Computed values

Within r2SCAN+rVV10, orthorhombic lanthanum oxide nitrate (Pcca, no. 54) is found to have a highest phonon frequency ω_max of 1635 1/cm, a maximum ωLO(Γ) of 1635 1/cm, a phonon band centre of 478 1/cm, a Debye temperature from the mean phonon frequency of 918 K, a max. phononic bandgap width of 247 1/cm and a ZPVE of 89.0 meV atom⁻¹.

Within r2SCAN+U, monoclinic Ba₂Co(BO₃)₂ (C2/m, no. 12) is found to have a calculated band gap of 3.42 eV.

orthorhombic Na₃Eu(CO₃)₃ (Ama2, no. 40) was studied in r2SCAN, where its constant-volume specific heat (Cv, 298 K) equals 0.663 kJ/(kg K).

Within PBEsol+D3(BJ), a Tl-on-Cd substitution in a sheet of cadmium dibromide (sublattice concentration 1/12) is found to have a cell spin magnetic moment of 1 μB and a maximum spin magnetic moment on a single atom of 0.278 μB.

Within r2SCAN, TiGeSi (Cmcm) is found to have a temperature coefficient of resistance (TCR) at 300 K of 0.41 % per K, a 77 K resistivity of 1.7 μΩ·cm, a resistivity of a 8 nm nanowire along the most favorable of the three axes at 300 K of 35 μΩ·cm, a current-weighted electron mean free path at 300 K of 13 nm, a Drude lifetime τD at T = 300 K of 26 fs and an electronic thermal conductivity from the Wiedemann–Franz law at 300 K of 36 W/m-K.

SrBeGe (P63/mmc) was studied in r2SCAN, where its net spin moment equals 0.00 Bohr magnetons per atom.

Within r2SCAN, SrCu3Ge2 (C2/m) is found to have a zz component of the Sr electric-field-gradient tensor in its principal axis system of -1.55 ×10²¹ V/m², an EFG asymmetry (Sr) of 0.35, a Sr quadrupolar coupling magnitude of 11.4 MHz and a highest nuclear quadrupole resonance frequency of strontium of 1.89 MHz.

Within r2SCAN, tetragonal CoPdP (P4/nmm, no. 129) (remark: without LO-TO splitting) is found to have an ω_max(Γ) of 449 1/cm.

AgCrPuO6 (P-31c) was studied in r2SCAN+U, where its ρλ product along the least favorable axis equals 79.7 ×10⁻¹⁶ Ω m² and its charge-current spin polarization Pj equals 100 %.

Li4YbN2 (I41/amd) was studied in HSE06, where its calculated minimum direct energy gap equals 0.79 eV, its calculated electronic band gap Eg with SOC included equals 0.33 eV and its calculated minimum direct band gap with spin-orbit coupling equals 0.33 eV.

A Rh-on-Al substitution in α-aluminum(III) oxide (optimal growth conditions for forming the defect) was studied in r2SCAN with HSE06 band edges (remark: further charges may be stable), where its formation energy at the VBM for charge state +4 equals -1.26 eV, its formation energy at the VBM for charge state +3 equals -2.22 eV, its formation energy at the VBM for charge state +2 equals -1.99 eV, its formation energy at the VBM for charge state +1 equals -1.14 eV, its formation energy at the VBM for charge state 0 equals 0.81 eV and its formation energy at the VBM for charge state -1 equals 6.39 eV.

tetragonal Ba₅Mg (P4/mmm, no. 123) was studied in r2SCAN, where its formation energy equals -0.02 eV per atom.

monoclinic FeIrO₄ (P2/c, no. 13) was studied in r2SCAN+U, where its Fe 3d PDOS at EF (states/eV/Fe atom) equals 0.054, its Ir 5d PDOS at EF (states/eV/Ir atom) equals 1.10 and its O 2p PDOS at EF (states/eV/O atom) equals 0.27.

A neutral Y vacancy defect in rhombohedral YMo₆Te₈ (R3̄, no. 148) (Y-rich limit) was studied in r2SCAN+rVV10, where its unrelaxed defect formation energy equals 3.07 eV and its change in net magnetisation equals 0.0 μB.

Within PBEsol+DMFT at 600 K with a fixed double counting, tetragonal Co₂Ga (I4/mmm, no. 139) (double counting: fixed, bands: pbesol, kelvin: 600) is found to have a percentage of magnetic-ion-derived states at the poorer edge of the DMFT gap Eg, reported as 0 if Eg is zero or set by a wide band of 0.00 %.

Within MACE-MPA-0 (machine-learned potential), Ba4SeTe3 (Pmmm) is found to have a formation energy of -1.86 eV per atom.

A Nb-on-Hf substitution in tetragonal perovskite strontium hafnium oxide was studied in DD-RSH-CAM (remark: The perfect crystal gains by a distortion that a defect or a carrier set off in another calculation, so it is probably unstable at 0 K, and these numbers are for the undistorted form), where its trap level Et − Ev (+/0) equals 4.76 eV, its trap depth Ec − Et (+/0) equals 2.29 eV, its trap level Et − Ev (0/−) equals 5.42 eV, its trap depth Ec − Et (0/−) equals 1.64 eV, its trap level Et − Ev (−/2−) equals 6.17 eV and its trap depth Ec − Et (−/2−) equals 0.88 eV.

trigonal RbMgInCl₆ (P312, no. 149) was studied in HSE06, where its calculated minimum direct energy gap equals 5.35 eV and its calculated electronic band gap Eg with SOC included equals 5.30 eV.

Within r2SCAN, hexagonal Sr₃Si₅ (P6̄2m, no. 189) is found to have an ε2^inter(3 eV) of 16 and an ε2^inter(5 eV) of 8.4.

Ba2ZrTiO6 (P4mm) was studied in HSE06, where its calculated maximum bandgap in the neighbourhood of the Fermi energy equals 3.937 eV and its calculated electronic gap between occupied and empty levels equals 3.937 eV. As measured, Ba2ZrTiO6 (alloy, Pm-3m) has a band gap of 3.3 eV (diffuse reflectance).

In2TeS5 (P-1) was studied in HSE06+D3, where its calculated band gap equals 2.04 eV.

Within r2SCAN, Sc3Pt2Sn3 (P-62m) is found to have an ε2^inter(0.5 eV) of 51, an ε2^inter(0.75 eV) of 77, an ε2^inter(1 eV) of 46, an ε2^inter(1.25 eV) of 28, an ε2^inter(1.5 eV) of 23 and an ε2^inter(2 eV) of 22.

Within r2SCAN, La2InGa4Al3 (P-4m2) is found to have a hyperbolic bandwidth of 0.00 eV and an average interband ε₂ between 800 and 2500 nm of 53.

Within r2SCAN+rVV10, the (10-1) surface of osarsite (OsAsS) (P21/c) is found to have a surface energy γ of 2.03 J/m².